r²SCAN+rVV10 predicts that Cd(NH3)2F2 (C2/m) has an electron effective mass of 0.47 m_e.

r²SCAN+rVV10 predicts that Ba2GaGeP (P2_1/m) has an elastic constant (C46) of -3.6 GPa.

r²SCAN gives HfFe6Ge6 (P6/mmm) a nearest neighbours (Fe–Ge) of 2.50 Å and a nearest neighbours (Hf–Ge) of 2.74 Å.

rSCAN gives GeAs2 (Pa-3) a theoretical band gap of 0.00 eV. Measurements on GeAs2 (Pbam) find a band gap of 1.06 eV.